Computed values

SrPdF₆ (R3̄)
functional: DFT (PBEsol)
formation energy: -2.3 eV per atom

C₁₈H₁₀FeN₄ (P1̄)
functional: r2SCAN+rVV10 shifted to the HSE06 gap
computed absorption onset relative to the band gap: 0.01 eV
energy at which direct absorption first reaches 10 per micrometre: 2.06 eV
maximum theoretical PV efficiency for a 0.5-micrometer-thick absorber (direct absorption only): 13.2 %

SrPt₂Al₂ (P4/nmm)
functional: r2SCAN meta-GGA
partial DOS of Sr 4d states at EF per eV and Sr atom: 0.42
partial DOS of Pt 5d states at EF per eV and Pt atom: 0.28
partial DOS of Al 3p states at EF per eV and Al atom: 0.48

LiGe₂As₃ (Imm2)
functional: r2SCAN meta-GGA
D_calc: 4.534 g/cm³
average distance from each atom to its closest neighbor: 2.415 angstrom
lattice parameter along the a axis: 3.947 angstrom
b-axis lattice constant: 11.99 angstrom
c-axis length: 5.834 angstrom
average Li-site bond length (4 nearest neighbors): 2.492 angstrom

NiPd3Sb12 (R-3)
functional: r2SCAN+rVV10
antimony 5p occupation number per atom: 3.2
normalized first moment of the occupied Sb 5p projected density of states about EF: -3.58 eV

TlH₂N (P2₁/m), +1.5% biaxial (001) strain at constant perpendicular cell length
functional: r2SCAN+rVV10
remark: doubtful: a control may not isolate what it is meant to, or may not be quite as described
electron band mass: 0.35 mₑ

Sn(BF4)2 (Fm-3m)
functional: HSE06+D3
formation energy: -2.8 eV per atom

Mg₃InN₃ (P4/mmm)
functional: SevenNet-0 (machine-learned potential)
c44: 20.61 GPa
Poisson's ratio (Voigt–Reuss–Hill average): 0.338
speed of sound (longitudinal, polycrystalline): 6.424 km s⁻¹
polycrystalline transverse sound velocity: 3.176 km s⁻¹
Debye temperature from elastic wave velocities: 453.7 K

Pt(111) on LaInO3(001) (orthorhombic perovskite structure)
functional: r2SCAN+rVV10
vertical distance across the interface: 1.96 angstrom

orthorhombic FeGaO3 (Pna21)
functional: r2SCAN+U
Pugh's ratio B/G: 2.51
longitudinal sound velocity vL: 7.31 km s⁻¹
transverse speed of sound: 3.73 km s⁻¹
mean sound speed: 4.18 km s⁻¹
Debye temperature: 569 K
minimum lattice contribution to the thermal conductivity: 1.7 W/mK

InGa2Al (Pmmm)
functional: r2SCAN meta-GGA
reflectivity at 450 nm: 88 %
reflectivity at 550 nm: 88 %
reflectivity at 633 nm: 89 %
reflectivity at 650 nm: 89 %

Pt₆Ga₈Al (R3̄)
functional: r2SCAN meta-GGA
average Bader charge of Pt: -1.35 e
average Bader charge of Ga: 0.75 e
average Bader charge of Al: 2.10 e

TaNbS (P4/nmm)
functional: r2SCAN meta-GGA
G: 60.9 GPa
Young's modulus E: 148 GPa
lateral contraction ratio ν: 0.21
D_calc: 9.79 g/cm³
bulk modulus (K): 60.5 GPa
universal anisotropy index A^U: 2.8

Mn₃Rh₅ (Amm2)
functional: r2SCAN meta-GGA
DOS(EF): 1.16 per eV per atom

HfTaNb₂ (P4/mmm)
functional: r2SCAN meta-GGA
single-crystal elastic constant C11: 224 GPa
single-crystal elastic constant C12: 109 GPa
single-crystal elastic constant C13: 125 GPa
single-crystal elastic constant C33: 199 GPa
single-crystal elastic constant C44: 35.8 GPa
single-crystal elastic constant C66: 40.2 GPa

alpha-cristobalite SiO2 (P41212), +2.25% shear strain between [001] and [100]
functional: sX-LDA
computed E_gap: 7.1 eV
measured: unstrained SiO2 (phase not stated): band gap = 9.0 eV (indirect)

Nb₅ZnSb₂ (I4/mcm)
functional: r2SCAN meta-GGA
reflectivity at 450 nm: 52 %
reflectivity at 550 nm: 54 %
reflectivity at 633 nm: 58 %
reflectivity at 650 nm: 59 %

AgAlP₂S₆ (C2)
functional: r2SCAN with spin–orbit coupling
spin-splitting energy ΔE (VB): 0.00 meV
spin-splitting energy ΔE (CB): 0.00 meV

perovskite KZnF3 (Pm-3m), +2.4% biaxial strain in the (110) plane, other dimensions held
functional: WC
remark: doubtful
harmonic mean of the directional hole effective masses: 1.151 mₑ

C₁₇H₁₅ClO₂ (P2₁)
functional: r2SCAN+rVV10
density of states effective mass for electrons: 4.6 mₑ
effective density of states for electrons at T = 300 K: 2.5e+20 cm^-3
spacing of the two lowest CBs: 0.00 eV
hole effective mass: 5.7 mₑ
mh* (DOS): 4.5 mₑ
NV (300 K): 2.4e+20 cm^-3

LiSmCu₂P₂ (P3̄m1)
functional: r2SCAN meta-GGA
electrical resistivity along the a axis at 300 K: 35 μΩ·cm
resistivity ρc at T = 300 K: 32 μΩ·cm

ordered Mg₀.₅Hg₀.₅SiAs₂ (I4̄)
functional: r2SCAN meta-GGA
remark: signs depend on the cell's orientation
piezoelectric strain coefficient d14: 3.4 pC/N
piezoelectric strain coefficient d15: 0.6 pC/N
piezoelectric strain coefficient d31: 1.4 pC/N
piezoelectric strain coefficient d36: -2.5 pC/N

V₄AuGeN₂ (P6̄m2)
functional: r2SCAN meta-GGA
magnetization: 0.011 T
Fermi-level spin polarization: 15 %

AlSe (P6₃/mmc)
functional: r2SCAN+rVV10 shifted to the HSE06 gap
static refractive index n(0): 2.50
ε∞: 6.23
refractive index at 589 nm: 2.68
long-wavelength Δn: 0.130
birefringence at 589 nm: 0.166
energy at which direct absorption first reaches 1 per micrometre: 2.99 eV

Sc₃Si (P4₂/n), (130) surface plane
functional: r2SCAN meta-GGA
specific surface energy: 1.4 J/m2

rock-salt BaO (Fm-3m)
functional: HSE06 hybrid DFT
computed minimum direct band gap: 3.27 eV
computed energy gap including spin-orbit interaction: 3.23 eV
measured: smallest direct gap = 3.98 eV (NaCl type, single crystal, 2 K, direct gap at X point), band gap = 3.95 eV

Mn6Ga5 (P63/mmc)
functional: r2SCAN meta-GGA
G: 62.8 GPa
Young's modulus E: 151 GPa
lateral contraction ratio ν: 0.20
D_calc: 6.94 g/cm³
bulk modulus (K): 83.2 GPa
universal anisotropy index A^U: 0.02

ordered Hf₀.₂₅Zr₀.₇₅P (P3m1), neutral missing P atom (site 2 of 4), 32-atom simulation cell
functional: r2SCAN meta-GGA
mean radial shift ⟨Δr⟩ of the defect's first neighbours (negative if inward): 0.081 angstrom
greatest distance moved by any host atom: 0.091 angstrom

CuCdGaS₃ (Cm), temp. 300 K
functional: r2SCAN meta-GGA
cubic-to-harmonic force ratio in percent at classical thermal displacements: 21
four-phonon percentage of the total scattering rate of heat-carrying phonons: 18
coherences' conductivity κC as a percentage of total lattice thermal conductivity: 2

c-In₂O₃
functional: HSE06 hybrid DFT
computed minimum direct band gap: 2.60 eV
computed energy gap including spin-orbit interaction: 2.59 eV
measured: band gap = 2.8 eV (cubic, direct), band gap = 2.9 eV (bixbyite)

K₂Na₃OsO₆ (C2/m)
functional: r2SCAN shifted to the HSE06 gap
computed absorption onset relative to the band gap: 0.05 eV
energy at which direct absorption first reaches 10 per micrometre: 1.51 eV
α_direct at λ = 589 nm: 0.42 per μm
maximum theoretical PV efficiency for a 0.5-micrometer-thick absorber (direct absorption only): 18.4 %

La2NiTe (R-3m)
functional: r2SCAN+rVV10
imaginary part of the interband dielectric function at 3 eV: 12
imaginary part of the interband dielectric function at 5 eV: 7.7